We ran DD-r²SCANH on ceria (CeO$_2$) and found that its calculated maximum bandgap in the neighbourhood of the Fermi energy is 3.610 eV and its calculated HOMO-LUMO energy gap ΔE$_{HL}$ is 3.610 eV. As measured, it has a band gap of 3.23 eV (fluorite, diffuse reflectance). When neutral S on the Te site (site 2 of 3) in triclinic Ag2 Ba1 S1 Si1 Te3 (P1) (supercell of 32 atoms) is calculated with PBEsol, the calculated maximum bandgap in the neighbourhood of the Fermi energy is 0.620 eV and the calculated HOMO-LUMO energy gap ΔE$_{HL}$ is 0.620 eV. We ran LDA on rhombohedral I6 La1 Na1 Tl2 (R3) and found that its calculated maximum bandgap in the neighbourhood of the Fermi energy is 2.883 eV and its calculated HOMO-LUMO energy gap ΔE$_{HL}$ is 2.883 eV. We ran r2SCAN on La2LuScO6 (P-6m2) and found that its calculated maximum bandgap in the neighbourhood of the Fermi energy is 3.645 eV and its calculated HOMO-LUMO energy gap ΔE$_{HL}$ is 3.645 eV. We ran HSE06 on a neutral vacancy on the Sc sublattice (site 2 of 3) in orthorhombic Al1 N6 Sc5 (Cmmm) (supercell of 24 atoms) and found that its calculated maximum bandgap in the neighbourhood of the Fermi energy is 1.213 eV, its calculated HOMO-LUMO energy gap ΔE$_{HL}$ is 0.000 eV, its total magnetic moment per cell is 1 μ_B and its maximum local spin moment is 0.420 μ_B. We ran HISS on monoclinic Cd1 Hg2 S1 Se2 (Cm) and found that its calculated maximum bandgap in the neighbourhood of the Fermi energy is 1.002 eV and its calculated HOMO-LUMO energy gap ΔE$_{HL}$ is 1.002 eV. We ran GAM on triclinic Al10 As9 Ga3 P6 Zn2 (P1) (pair in the close arrangement) and found that its calculated maximum bandgap in the neighbourhood of the Fermi energy is 1.753 eV and its calculated HOMO-LUMO energy gap ΔE$_{HL}$ is 0.000 eV. When a substitutional Al impurity at the In site in triclinic Ga2 In2 O8 Sn1 (P$\bar{1}$) (1 of 4 replaced) is calculated with HSE06, the calculated maximum bandgap in the neighbourhood of the Fermi energy is 3.379 eV and the calculated HOMO-LUMO energy gap ΔE$_{HL}$ is 3.379 eV.